First-principles data

[r2SCAN] B substituting for Ge or Si at the Ge/Si(110) heterointerface, 1.59×10¹⁴ cm⁻²: segregation energy relative to bulk silicon = -0.40 eV, segregation energy relative to bulk germanium = 0.13 eV, partition energy ΔE_part (in Ge relative to in Si) = -0.53 eV
[r²SCAN's bands with HSE06's correction to the gap (with spin-orbit coupling)] LaNb3S6 (P6_322), temperature: 900, carriers: holes, doping: 19: calculated band gap in the presence of spin-orbit coupling = 1.19 eV
[r²SCAN+rVV10] La5GaTe4 (I4/m): shear modulus = 30.2 GPa, tensile modulus = 77.0 GPa, Poisson's ratio σ = 0.28, ρ = 6.33 g/cm3, bulk modulus (K) = 57.1 GPa, universal anisotropic index = 2.5
[r2SCAN] LiLaO(O2) (P2_1/c): shear modulus = 32 GPa, tensile modulus = 86 GPa
[r2SCAN] Ag2Ga2Al3 (P-1): shortest Ag–Al bond length = 2.81 Å, shortest Ga–Al bond length = 2.83 Å
[LDA] rock salt strontia (Fm-3m), biaxially strained by +1.6% in the (001) plane (remark: without LO-TO splitting): highest phonon wavenumber at q = 0 (without LO–TO splitting) = 244 cm-1; vs observed: unstrained SrO (Fm-3m): highest zone-centre phonon = 227 cm⁻¹ (infrared dielectric response)
[r2SCAN] Rh4CuIn3 (P4/mmm): ε2^inter(0.5 eV) = 38, ε2^inter(0.75 eV) = 26, ε2^inter(1 eV) = 24, ε2^inter(1.25 eV) = 25, ε2^inter(1.5 eV) = 22, ε2^inter(2 eV) = 20
[r2SCAN] W2FeNi6 (C2/m): DOS at the Fermi level (SOC included) = 0.86 per eV per atom, cohesive energy per atom with spin-orbit coupling (SOC) = 5.18 eV/atom
[r²SCAN+rVV10] C16H15ClN2O2S (P-1): me* at 21° from [011] = 9.1 m_e, me* at 9° from [01−1] = 14 m_e
[r2SCAN] Ba2Au4Sn3Sb (P-4m2), 121Sb Mössbauer spectroscopy: Sb Mössbauer isomer shift with respect to InSb = -1.68 mm/s, Sb quadrupole coupling constant = 6.60 mm/s, EFG Vzz (Sb) = -15.1 ×10²¹ V/m², (Vxx − Vyy)/Vzz at the Sb site = 0.00
[r²SCAN+rVV10] LaRh(010)/GeS(100) (remark: this method failed a lab check: work of separation): work of interfacial separation = 1.53 J m⁻²
[r2SCAN] CrZr3S6 (R-3): EFG Vzz (Cr) = -0.43 ×10²¹ V/m², (Vxx − Vyy)/Vzz at the Cr site = 0.00, magnitude of the Cr quadrupole coupling constant = 1.56 MHz, frequency of the uppermost Cr NQR line = 0.779 MHz, EFG Vzz (S) = 2.89 ×10²¹ V/m², (Vxx − Vyy)/Vzz at the S site = 0.83
[r²SCAN+rVV10] TiRe(111)/MgTiO3(0001) (remark: this method failed a lab check: work of separation): work of interfacial separation = 1.60 J m⁻²
[r²SCAN + spin-orbit coupling] 2H-silver gallium oxide (remark: The undoped crystal's own electrons and holes change the coefficient by 10 μV/K or more up to 10¹⁸ per cm³ at 900 K, and the second set's often at heavier doping and lower temperature too. Those values hang on the gap, and on giving electrons and holes the same relaxation time. r2SCAN usually makes a gap too narrow. HSE06 gives these bands a gap of 2.05 eV): thermopower S (undoped, T = 900 K) = -345 μV K⁻¹
[r2SCAN] Zr10CuSn7 (P-31m): reflectance at 450 nm = 45 %, reflectance at 550 nm = 48 %, reflectance at 633 nm = 48 %, reflectance at 650 nm = 49 %
[r2SCAN] Al3.5Ru0.5C3 (R-3m), random alloy: mean atomic volume = 11.6 Å³ per atom
[HSE06] KScO2 (P6_3/mmc), with the lattice vectors of RbScO2: calculated lowest direct bandgap = 5.369 eV
[r2SCAN] silicon carbide (SiC) (I2_12_12_1), biaxially strained by -0.5% in the (001) plane: elastic strain energy = 0.574 meV atom⁻¹, average in-plane normal stress (+ tensile, − compressive) = -1.642 GPa
[HSE06] InGa3AlSb5 (R3m), +2% biaxial strain in (0001), no Poisson relaxation: calculated lowest direct bandgap = 0.268 eV
[r2SCAN] Pb3Zr2TiO9 (Cm): C11 = 198 GPa, C12 = 75.7 GPa, C13 = 112 GPa, C22 = 242 GPa, C23 = 99.6 GPa, C33 = 130 GPa
[r²SCAN+rVV10] WMo3Se4S4 (P3m1), calculated at 300 K: lattice contribution to the thermal conductivity = 47 W/(m K), monoisotopic lattice thermal conductivity = 54 W/(m K), lattice thermal conductivity at a grain size of 100 nm = 20 W/(m K), lattice thermal diffusivity (D_lat) = 25 mm²/s, constant-volume volumetric heat capacity ρc_v = 1.89 MJ/(m³ K), heat-capacity-weighted anharmonic phonon linewidth as a percentage of frequency = 0.22
[HSE12+SOC] InGa3PSb3 (P3m1), +2% uniaxial strain along [0001], other dimensions held: calculated energy gap = 0.26 eV
[r2SCAN] (0001) Ca2Ni16Ga surface (R3m): γ_surf = 1.86 J m⁻²
[r²SCAN+rVV10] CuGaSnS4 (I-4): incompressibility = 48 GPa
[r2SCAN] Ga2Al4O9 (P-3c1): frequency of the strongest Raman-active phonon = 755 cm-1, strongest Raman peak area as % of total spectral area = 27, absolute Raman scattering efficiency of the strongest line = 9.5 ×10⁻⁹ per cm per sr, total Raman efficiency S_tot = 35 ×10⁻⁹ per cm per sr, average electronic permittivity εel = 3.35
[r2SCAN] La2PdGa10 (I4/mmm): incompressibility = 81 GPa
[HSE06] S_Si at the NiSi(100)/Si(111) interface, 1.3×10¹⁴ cm⁻² (remark: an idealized interface; the same calculation in r2SCAN failed its lab check): Schottky barrier height for electrons = 0.39 eV, barrier height for hole injection from the contact = 0.76 eV
[HSE06] ruthenium monosilicide (RuSi) (Fm-3m): calculated energy gap = 0.00 eV; vs observed: RuSi (P213): band gap = 0.26 eV (electrical transport)
[r2SCAN] Sr22Nb10O47 (P1): formation energy relative to the convex hull = 57 meV atom⁻¹, cohesive energy of the solid = 6.12 eV/atom, ρ = 4.90 g/cm3
[r2SCAN] TaIrPd (Cmcm): absorptive part ε2 of the interband dielectric function averaged from 800 to 2500 nm = 29
[r2SCAN] RhIr4 (R-3m): ħω_p = 9.71 eV, rms Fermi velocity ⟨v_F²⟩^(1/2) = 7.32 ×10⁵ m/s, resistivity–mean free path product (ρλ) = 4.00 ×10⁻¹⁶ Ω m², lowest free-carrier plasma energy = 9.11 eV, maximum Drude plasma frequency = 10.00 eV, ρλ along the most favorable axis = 3.75 ×10⁻¹⁶ Ω m²
[GW (G0W0 from r²SCAN)] CaIrF6 (R-3): absolute energy difference between the majority- and minority-spin VBMs = 0.31 eV, quasiparticle weight at the valence band maximum = 0.77, renormalisation factor Z at the conduction-band minimum = 0.76